Simulation summary

When AlGeO₃ in No. 162 is calculated with DFT-r2SCAN, the r2SCAN Boltzmann-transport lattice thermal conductivity κl along the best-conducting direction at 300 K is 50.66 W m-1 K-1.
When α-ruthenium tetraphosphide (temperature: 300) is calculated with DFT-r2SCAN, the r2SCAN Boltzmann-transport lattice thermal conductivity κl along the best-conducting direction at 300 K is 25.28 W m-1 K-1, the r2SCAN-BTE orientationally averaged lattice thermal conductivity at 300 K in the isotopically pure limit is 23.13 W m-1 K-1, the Γ_4ph/Γ_total of heat-carrying phonons at 300 K (r2SCAN, BTE) is 3.5 %, the phonon mean-free-path at a normalised accumulated thermal conductivity of 0.5 at 300 K (Peierls–Boltzmann equation, r²SCAN) is 90.8 nm, the κ_lat along the a axis at 300 K from the phonon Boltzmann equation in r2SCAN is 21.25 W m-1 K-1 and the component of the lattice thermal conductivity tensor along b at 300 K (DFT-r2SCAN, BTE) is 20.59 W m-1 K-1.
When ZnGe₅As₂ in No. 115 (temperature: 300) is calculated with DFT-r2SCAN (remark: without scattering by electrons), the r2SCAN Boltzmann-transport lattice thermal conductivity κl along the best-conducting direction at 300 K is 28.70 W m-1 K-1, the r2SCAN-BTE orientationally averaged lattice thermal conductivity at 300 K in the isotopically pure limit is 26.75 W m-1 K-1, the κ_lat along the a axis at 300 K from the phonon Boltzmann equation in r2SCAN is 28.70 W m-1 K-1, the component of the lattice thermal conductivity tensor along b at 300 K (DFT-r2SCAN, BTE) is 28.70 W m-1 K-1 and the c-axis phonon thermal conductivity κph at T = 300 K (Boltzmann transport equation, r²SCAN meta-GGA) is 17.93 W m-1 K-1.
We ran DFT-r2SCAN on Ca3Ga2N4 in C2/c and found that its r2SCAN Boltzmann-transport lattice thermal conductivity κl along the best-conducting direction at 300 K is 5.66 W m-1 K-1.
When Tl₂SiTe₃ in No. 62 (temperature: 300) is calculated with r2SCAN+rVV10, the r2SCAN Boltzmann-transport lattice thermal conductivity κl along the best-conducting direction at 300 K is 0.87 W m-1 K-1, the r2SCAN-BTE orientationally averaged lattice thermal conductivity at 300 K in the isotopically pure limit is 0.45 W m-1 K-1, the Γ_4ph/Γ_total of heat-carrying phonons at 300 K (r2SCAN, BTE) is 13.0 %, the phonon mean-free-path at a normalised accumulated thermal conductivity of 0.5 at 300 K (Peierls–Boltzmann equation, r²SCAN) is 2.6 nm, the κ_lat along the a axis at 300 K from the phonon Boltzmann equation in r2SCAN is 0.27 W m-1 K-1 and the component of the lattice thermal conductivity tensor along b at 300 K (DFT-r2SCAN, BTE) is 0.87 W m-1 K-1.
We ran DFT-r2SCAN on Zn₃Ga₂Se₆ in No. 5 (temperature: 300, grain: 20) and found that its r2SCAN Boltzmann-transport lattice thermal conductivity κl along the best-conducting direction at 300 K is 7.67 W m-1 K-1, its r2SCAN-BTE orientationally averaged lattice thermal conductivity at 300 K in the isotopically pure limit is 7.63 W m-1 K-1, its Γ_4ph/Γ_total of heat-carrying phonons at 300 K (r2SCAN, BTE) is 8.4 %, its phonon mean-free-path at a normalised accumulated thermal conductivity of 0.5 at 300 K (Peierls–Boltzmann equation, r²SCAN) is 113.2 nm, its κ_lat along the a axis at 300 K from the phonon Boltzmann equation in r2SCAN is 7.57 W m-1 K-1 and its component of the lattice thermal conductivity tensor along b at 300 K (DFT-r2SCAN, BTE) is 7.27 W m-1 K-1.
When HgCd₄Se₅ in No. 160 is calculated with r2SCAN+rVV10, the r2SCAN Boltzmann-transport lattice thermal conductivity κl along the best-conducting direction at 300 K is 1.52 W m-1 K-1.
When Cd₃BeS₄ in No. 31 (temperature: 300) is calculated with DFT-r2SCAN, the r2SCAN Boltzmann-transport lattice thermal conductivity κl along the best-conducting direction at 300 K is 6.22 W m-1 K-1, the r2SCAN-BTE orientationally averaged lattice thermal conductivity at 300 K in the isotopically pure limit is 5.89 W m-1 K-1, the Γ_4ph/Γ_total of heat-carrying phonons at 300 K (r2SCAN, BTE) is 13.0 %, the phonon mean-free-path at a normalised accumulated thermal conductivity of 0.5 at 300 K (Peierls–Boltzmann equation, r²SCAN) is 166.7 nm, the κ_lat along the a axis at 300 K from the phonon Boltzmann equation in r2SCAN is 5.96 W m-1 K-1 and the component of the lattice thermal conductivity tensor along b at 300 K (DFT-r2SCAN, BTE) is 5.00 W m-1 K-1.
When ThRu₂P₂ in No. 62 (temperature: 300) is calculated with DFT-r2SCAN, the r2SCAN Boltzmann-transport lattice thermal conductivity κl along the best-conducting direction at 300 K is 10.95 W m-1 K-1, the r2SCAN-BTE orientationally averaged lattice thermal conductivity at 300 K in the isotopically pure limit is 8.96 W m-1 K-1, the Γ_4ph/Γ_total of heat-carrying phonons at 300 K (r2SCAN, BTE) is 2.0 %, the phonon mean-free-path at a normalised accumulated thermal conductivity of 0.5 at 300 K (Peierls–Boltzmann equation, r²SCAN) is 83.0 nm, the κ_lat along the a axis at 300 K from the phonon Boltzmann equation in r2SCAN is 8.30 W m-1 K-1 and the component of the lattice thermal conductivity tensor along b at 300 K (DFT-r2SCAN, BTE) is 10.95 W m-1 K-1.
In the lab, SnSe (Pnma) shows a thermal conductivity of 0.99 W/(m K) (polycrystal, 295 K, less the electrons' part, laser flash). We ran r2SCAN+rVV10 on alpha-tin selenide in No. 62 (temperature: 300) and found that its r2SCAN Boltzmann-transport lattice thermal conductivity κl along the best-conducting direction at 300 K is 2.67 W m-1 K-1, its r2SCAN-BTE orientationally averaged lattice thermal conductivity at 300 K in the isotopically pure limit is 1.87 W m-1 K-1, its Γ_4ph/Γ_total of heat-carrying phonons at 300 K (r2SCAN, BTE) is 16.0 %, its phonon mean-free-path at a normalised accumulated thermal conductivity of 0.5 at 300 K (Peierls–Boltzmann equation, r²SCAN) is 12.0 nm, its κ_lat along the a axis at 300 K from the phonon Boltzmann equation in r2SCAN is 1.05 W m-1 K-1 and its component of the lattice thermal conductivity tensor along b at 300 K (DFT-r2SCAN, BTE) is 2.67 W m-1 K-1.
When kyanite (Al₂SiO₅) is calculated with DFT-r2SCAN, the r2SCAN Boltzmann-transport lattice thermal conductivity κl along the best-conducting direction at 300 K is 26.70 W m-1 K-1.
When lutetium stannate in No. 227 is calculated with DFT-r2SCAN, the r2SCAN Boltzmann-transport lattice thermal conductivity κl along the best-conducting direction at 300 K is 2.27 W m-1 K-1.
We ran DFT-r2SCAN on Zn₃SiAs₂Se₂ in No. 115 (temperature: 300, grain: 20) and found that its r2SCAN Boltzmann-transport lattice thermal conductivity κl along the best-conducting direction at 300 K is 17.48 W m-1 K-1, its r2SCAN-BTE orientationally averaged lattice thermal conductivity at 300 K in the isotopically pure limit is 16.50 W m-1 K-1, its Γ_4ph/Γ_total of heat-carrying phonons at 300 K (r2SCAN, BTE) is 12.2 %, its phonon mean-free-path at a normalised accumulated thermal conductivity of 0.5 at 300 K (Peierls–Boltzmann equation, r²SCAN) is 164.1 nm, its κ_lat along the a axis at 300 K from the phonon Boltzmann equation in r2SCAN is 17.48 W m-1 K-1 and its component of the lattice thermal conductivity tensor along b at 300 K (DFT-r2SCAN, BTE) is 17.48 W m-1 K-1.
We ran DFT-r2SCAN on boron antimonide in No. 186 (temperature: 300) and found that its r2SCAN Boltzmann-transport lattice thermal conductivity κl along the best-conducting direction at 300 K is 331.00 W m-1 K-1, its r2SCAN-BTE orientationally averaged lattice thermal conductivity at 300 K in the isotopically pure limit is 583.92 W m-1 K-1, its Γ_4ph/Γ_total of heat-carrying phonons at 300 K (r2SCAN, BTE) is 11.8 %, its phonon mean-free-path at a normalised accumulated thermal conductivity of 0.5 at 300 K (Peierls–Boltzmann equation, r²SCAN) is 484.2 nm, its κ_lat along the a axis at 300 K from the phonon Boltzmann equation in r2SCAN is 331.00 W m-1 K-1 and its component of the lattice thermal conductivity tensor along b at 300 K (DFT-r2SCAN, BTE) is 331.00 W m-1 K-1.
We ran DFT-r2SCAN on Cu₂ZnSiTe₂Se₂ in No. 5 and found that its r2SCAN Boltzmann-transport lattice thermal conductivity κl along the best-conducting direction at 300 K is 6.08 W m-1 K-1.
When MgZn₃Te₄ in No. 121 is calculated with r2SCAN+rVV10, the r2SCAN Boltzmann-transport lattice thermal conductivity κl along the best-conducting direction at 300 K is 13.15 W m-1 K-1.
We ran DFT-r2SCAN on Sr2AgHgCdV3O12 in Ibca (temperature: 300) and found that its r2SCAN Boltzmann-transport lattice thermal conductivity κl along the best-conducting direction at 300 K is 1.02 W m-1 K-1, its r2SCAN-BTE orientationally averaged lattice thermal conductivity at 300 K in the isotopically pure limit is 0.98 W m-1 K-1, its Γ_4ph/Γ_total of heat-carrying phonons at 300 K (r2SCAN, BTE) is 17.2 %, its phonon mean-free-path at a normalised accumulated thermal conductivity of 0.5 at 300 K (Peierls–Boltzmann equation, r²SCAN) is 1.6 nm, its κ_lat along the a axis at 300 K from the phonon Boltzmann equation in r2SCAN is 1.01 W m-1 K-1 and its component of the lattice thermal conductivity tensor along b at 300 K (DFT-r2SCAN, BTE) is 1.02 W m-1 K-1.
When Na₂PdSe₂ in No. 36 is calculated with r2SCAN+rVV10, the r2SCAN Boltzmann-transport lattice thermal conductivity κl along the best-conducting direction at 300 K is 3.79 W m-1 K-1.
When Ba₂Zr₇O₁₆ in No. 148 is calculated with DFT-r2SCAN, the r2SCAN Boltzmann-transport lattice thermal conductivity κl along the best-conducting direction at 300 K is 5.93 W m-1 K-1.
When GeSiO₄ in No. 65 (temperature: 300, grain: 20) is calculated with DFT-r2SCAN, the r2SCAN Boltzmann-transport lattice thermal conductivity κl along the best-conducting direction at 300 K is 68.04 W m-1 K-1, the r2SCAN-BTE orientationally averaged lattice thermal conductivity at 300 K in the isotopically pure limit is 54.79 W m-1 K-1, the Γ_4ph/Γ_total of heat-carrying phonons at 300 K (r2SCAN, BTE) is 2.2 %, the phonon mean-free-path at a normalised accumulated thermal conductivity of 0.5 at 300 K (Peierls–Boltzmann equation, r²SCAN) is 64.2 nm, the κ_lat along the a axis at 300 K from the phonon Boltzmann equation in r2SCAN is 40.62 W m-1 K-1 and the component of the lattice thermal conductivity tensor along b at 300 K (DFT-r2SCAN, BTE) is 48.35 W m-1 K-1.
We ran DFT-r2SCAN on Pd₃Tl in No. 194 (temperature: 300) (remark: without scattering by electrons; metallic, and in good metals electrons carry most of the heat; the lattice part leaves out scattering by electrons, so may be too high) and found that its r2SCAN Boltzmann-transport lattice thermal conductivity κl along the best-conducting direction at 300 K is 2.66 W m-1 K-1, its r2SCAN-BTE orientationally averaged lattice thermal conductivity at 300 K in the isotopically pure limit is 2.25 W m-1 K-1, its κ_lat along the a axis at 300 K from the phonon Boltzmann equation in r2SCAN is 2.03 W m-1 K-1, its component of the lattice thermal conductivity tensor along b at 300 K (DFT-r2SCAN, BTE) is 2.03 W m-1 K-1 and its c-axis phonon thermal conductivity κph at T = 300 K (Boltzmann transport equation, r²SCAN meta-GGA) is 2.66 W m-1 K-1.
We ran DFT-r2SCAN on AgZnInTe3 in Cm and found that its r2SCAN Boltzmann-transport lattice thermal conductivity κl along the best-conducting direction at 300 K is 2.86 W m-1 K-1.
We ran DFT-r2SCAN on In₂AlP₃ in No. 119 and found that its r2SCAN Boltzmann-transport lattice thermal conductivity κl along the best-conducting direction at 300 K is 38.30 W m-1 K-1.
When SiBAs in No. 44 (temperature: 300, grain: 20) is calculated with DFT-r2SCAN, the r2SCAN Boltzmann-transport lattice thermal conductivity κl along the best-conducting direction at 300 K is 152.79 W m-1 K-1, the r2SCAN-BTE orientationally averaged lattice thermal conductivity at 300 K in the isotopically pure limit is 132.16 W m-1 K-1, the Γ_4ph/Γ_total of heat-carrying phonons at 300 K (r2SCAN, BTE) is 5.0 %, the phonon mean-free-path at a normalised accumulated thermal conductivity of 0.5 at 300 K (Peierls–Boltzmann equation, r²SCAN) is 302.0 nm, the κ_lat along the a axis at 300 K from the phonon Boltzmann equation in r2SCAN is 152.79 W m-1 K-1 and the component of the lattice thermal conductivity tensor along b at 300 K (DFT-r2SCAN, BTE) is 115.58 W m-1 K-1.